{"formula": "Ag3SbSe3", "sg": "P21/c", "xc": "r²SCAN", "formation energy relative to the convex hull [meV atom⁻¹]": 0.0, "cohesive energy (E_coh) [eV atom⁻¹]": 2.87, "mass density [g/cm3]": 6.57, "SOC-corrected formation energy [eV atom⁻¹]": -0.190}
{"formula": "Rb2GeCl5Br", "sg": "I4mm", "xc": "PBEsol", "enthalpy of formation [eV atom⁻¹]": -1.43}
{"formula": "HfGa2Ge", "sg": "I4/mmm", "xc": "r²SCAN", "ε″ (interband, 3 eV)": 24, "ε″ (interband, 5 eV)": 9.4}
{"formula": "BaSrCa2Li", "sg": "P4/mmm", "case": "at the lattice parameters of BaSrCa2Cu", "xc": "r2SCAN+SOC", "computed band-gap energy [eV]": 0.00}
{"formula": "FeC4O4·2H2O", "sg": "R-3", "xc": "r2SCAN+U+rVV10", "lattice vibrational free energy at 50 K [meV atom⁻¹]": 165, "lattice vibrational free energy at 100 K [meV atom⁻¹]": 163, "lattice vibrational free energy at 200 K [meV atom⁻¹]": 156, "lattice vibrational free energy at 298 K [meV atom⁻¹]": 144, "lattice vibrational free energy at 600 K [meV atom⁻¹]": 83, "lattice vibrational free energy at 1000 K [meV atom⁻¹]": -41}
{"formula": "InPSTe2", "sg": "Imm2", "xc": "PBEsol", "mass density [g/cm3]": 5.660, "avg. NN distance r_NN [Å]": 2.714, "lattice constant a [Å]": 3.894, "lattice constant b [Å]": 5.722, "unit cell dimension c [Å]": 22.81, "P-site bond length averaged over the 6 nearest neighbours [Å]": 2.759}
{"formula": "Y2ScP3", "sg": "I4/mmm", "xc": "r²SCAN", "unscreened free-electron (Drude) plasma energy [eV]": 1.98, "first (lowest) plasmon energy [eV]": 16.68, "solar energy absorption of an opaque layer [%]": 62, "visible transmittance T_vis at a film thickness of 10 nm [%]": 37, "width of the hyperbolic region [eV]": 0.00, "average interband dielectric loss factor ε″ over the 800–2500 nm band": 7.0}
{"formula": "rutile TiO2", "case": "at the r2SCAN geometry", "xc": "DD-RSH-CAM", "computed band-gap energy [eV]": 4.05, "measured": "band gap 3.0 eV (rutile, direct)"}
{"formula": "Cr2AlC (0001) deposited on InGaP2 (100) [zincblende (110)]", "xc": "r2SCAN+rVV10", "minimum atom–atom distance between film and substrate [Å]": 2.21, "interface dipole (ID) [eV]": 0.02}
{"formula": "Co21Sn2B6", "sg": "Fm-3m", "xc": "r²SCAN", "bare plasma frequency ω_pl [eV]": 2.74, "root mean square (RMS) electron velocity on the Fermi surface [×10⁵ m/s]": 1.78, "product of electrical resistivity ρ and carrier mean free path λ [×10⁻¹⁶ Ω m²]": 15.4, "transport spin polarisation [%]": 63}
{"formula": "corundum-type Ti2O3", "xc": "r²SCAN", "mass density [g/cm3]": 4.63, "formation energy with respect to competing phases [meV atom⁻¹]": -21, "cohesive energy (E_coh) [eV atom⁻¹]": 6.74, "electronic density of states at the Fermi level N(E_F) [per eV per atom]": 0.22, "measured": "density 4486 kg/m³ (corundum, calculated density), cohesive energy 6.641 eV per atom (heats of formation)"}
{"formula": "Na2CdSiSe4", "sg": "I-42m", "xc": "TASK", "electron band mass [m0]": 0.50}
{"formula": "La4IrSe2S", "sg": "P2/m", "xc": "r2SCAN+rVV10", "stiffness coefficient c11 [GPa]": 99.8, "stiffness coefficient c12 [GPa]": 49.1, "stiffness coefficient c13 [GPa]": 49.2, "stiffness coefficient c22 [GPa]": 130, "stiffness coefficient c23 [GPa]": 58.7, "stiffness coefficient c33 [GPa]": 109}
{"formula": "SrCaIrPtSn4", "sg": "Amm2", "case": "+0.5% equibiaxial strain in (001)", "xc": "r²SCAN", "maximum first-shell bond length around strontium [Å]": 3.620, "relative change in the (001) interplanar spacing [%]": -0.464}
{"formula": "LaPS4", "sg": "P21/m", "xc": "r2SCAN+rVV10", "in-plane electron effective mass [m0]": 0.83, "density of states effective mass for electrons [m0]": 1.9, "effective density of states in the conduction band at 300 K [cm⁻³]": 6.8e+19, "energy difference between the first and second conduction bands [eV]": 0.36, "hole effective mass m_p* [m0]": 2.8, "in-plane hole effective mass [m0]": 3.0}
{"formula": "L10 MnGa", "sg": "P4/mmm", "xc": "r²SCAN", "R(450 nm) [%]": 47, "R(550 nm) [%]": 46, "R(633 nm) [%]": 49, "R(650 nm) [%]": 50}
{"formula": "Rh4GeSi3", "sg": "Pm", "xc": "r²SCAN", "bulk elastic modulus [GPa]": 201}
{"formula": "LiGdSi2N4", "sg": "I-4", "xc": "r²SCAN", "remark": "the magnetic order is undecided", "total magnetic moment per atom [μB per atom]": 0.88}
{"formula": "K2Se3", "sg": "Cmc21", "case": "n-type conduction", "xc": "r2SCAN with spin–orbit coupling", "remark": "The undoped crystal's own electrons and holes change the coefficient by 10 μV/K or more up to 10¹⁸ per cm³ at 900 K, and the second set's often at heavier doping and lower temperature too. Those values hang on the gap, and on giving electrons and holes the same relaxation time. r2SCAN usually makes a gap too narrow. HSE06 gives these bands a gap of 1.49 eV", "maximum S²σ/τ at 300 K [×10¹⁰ W/(m K² s)]": 8.0, "maximum S²σ/τ at 600 K [×10¹⁰ W/(m K² s)]": 20, "maximum S²σ/τ at 900 K [×10¹⁰ W/(m K² s)]": 30}
{"formula": "Fr2NpS3", "sg": "C2/c", "xc": "r2SCAN+rVV10", "VBM offset between the two spin channels [eV]": 1.03, "energy separation between the spin-up and spin-down conduction band minima [eV]": 1.05}
{"formula": "In2.5Ga4.5Te10", "sg": "R32", "case": "random alloy", "xc": "r2SCAN+rVV10", "average In–Ga nearest-neighbor distance [Å]": 2.62, "average In–Te nearest-neighbor distance [Å]": 2.81, "average Ga–Te nearest-neighbor distance [Å]": 2.65}
{"formula": "C5H6N2S5", "sg": "P-1", "xc": "HSE06+D3", "mass density [g/cm3]": 1.593, "avg. NN distance r_NN [Å]": 1.306, "lattice constant a [Å]": 7.432, "lattice constant b [Å]": 7.833, "unit cell dimension c [Å]": 10.49, "mean first-shell distance ⟨R⟩ for the S site [Å]": 1.496}
{"formula": "amorphous Ga41In31Ge15Sn13 oxide", "xc": "r2SCAN+rVV10", "remark": "a learned potential made the glass", "harmonic specific heat at 500 K [J/g·K]": 0.502, "harmonic specific heat at 600 K [J/g·K]": 0.519}
{"formula": "Ta3Ir5", "sg": "Amm2", "case": "at 6 gigapascals", "xc": "r²SCAN", "near-Fermi-level density of states (DOS, window half-width ≈ 0.2 eV) [states/eV per atom]": 0.500}
{"formula": "YZrFe8B2", "sg": "P6/mmm", "xc": "r²SCAN", "net magnetization [T]": 1.25, "spin polarisation P(E_F) [%]": -12}
{"formula": "In2S3", "sg": "P61", "xc": "r2SCAN+rVV10", "shear modulus G [GPa]": 14.0, "elastic modulus (E) [GPa]": 36.1, "ν": 0.29, "mass density [g/cm3]": 4.21, "inverse volume compressibility [GPa]": 28.4, "universal anisotropy index A^U": 0.17, "measured": "In2S3 (I41/amd): bulk modulus 63 GPa (powder, high-pressure X-ray diffraction); In2S3 (β, I41/amd): density 4.61 g/cm³"}
{"formula": "Bi2SeS2", "sg": "Immm", "xc": "r2SCAN with spin–orbit coupling", "remark": "The undoped crystal's own electrons and holes change the coefficient by 10 μV/K or more up to 10¹⁹ per cm³ at 600 K and up to 10²⁰ at 900 K, and the second set's often at heavier doping and lower temperature too. Those values, of which some even have their sign reversed, hang on the gap, and on giving electrons and holes the same relaxation time. r2SCAN usually makes a gap too narrow. HSE06 gives these bands a gap of 0.41 eV", "undoped Seebeck coefficient α at 300 K (scattering rate ∝ DOS) [μV K⁻¹]": -143, "undoped Seebeck coefficient α at 600 K (scattering rate ∝ DOS) [μV K⁻¹]": -148, "undoped Seebeck coefficient α at 900 K (scattering rate ∝ DOS) [μV K⁻¹]": -144}
{"formula": "pyrite FeS2", "xc": "r2SCAN0", "remark": "of the electrons alone, at long wavelengths", "RI": 2.85, "birefringence δ": 0.000, "measured": "refractive index 2.6 (at 550 nm)"}
{"formula": "Zn4SiN4", "sg": "Pbca", "xc": "r²SCAN", "average volume per atom [Å³/atom]": 11.5}
{"formula": "K2TeF6", "sg": "P42/mnm", "xc": "r2SCAN with spin–orbit coupling", "valence-band spin splitting [meV]": 0.00, "valence-band spin-splitting coefficient α [eV Å]": 0.00, "conduction-band spin splitting [meV]": 0.00, "conduction-band spin-splitting coefficient α [eV Å]": 0.00}
{"formula": "SrAlP", "sg": "Pnma", "xc": "r²SCAN", "number of electrons in occupied 3p states per Al atom": 2.2, "number of electrons in occupied 3p states per P atom": 4.4, "centroid of the occupied P 3p PDOS (E_F = 0) [eV]": -3.15}
{"formula": "TiV5", "sg": "P2/m", "xc": "PBEsol+DMFT", "largest paramagnetic-state d-shell local moment at long times [μB]": 0.536, "maximum instantaneous local moment of a d shell [μB]": 1.990, "quasiparticle mass enhancement": 1.368}